Calculated properties

1. BiCuSeO [P4/nmm], -0.75% biaxial strain in the (001) plane: PET-OMAD-S (machine-learned potential) κ_l,avg (300 K) 1.760 W/(m·K), lattice thermal conductivity κ_⊥ (normal to c) at room temperature 2.278 W/(m·K), c-axis component of the lattice thermal conductivity tensor at room temperature 0.722 W/(m·K), average κ_L at room temperature (isotopically pure) 1.762 W/(m·K); vs measured: BiCuSeO (P4/nmm): thermal conductivity = 0.86 W/(m K) (300 K, total, undoped); unstrained BiCuSeO (P4/nmm): thermal conductivity = 0.9 W/(m K) (298 K, lattice part); unstrained BiCuSeO (P4/nmm): thermal conductivity = 1.3 W/(m K) (polycrystal, 97.5% dense, 295 K, less the electrons' part, laser flash with Debye-model heat capacity)
2. magnesium zinc oxide (Mg2ZnO3) [No. 47]: DFT (r2SCAN) κ_l,avg (300 K) 17.05 W/(m·K), average κ_L at room temperature (isotopically pure) 17.49 W/(m·K)
3. gallium aluminum nitride (GaAl4N5) [No. 71], -1.5% uniaxial deformation along [010]: PET-OMat-S (machine-learned potential) κ_l,avg (300 K) 22.51 W/(m·K), average κ_L at room temperature (isotopically pure) 22.63 W/(m·K)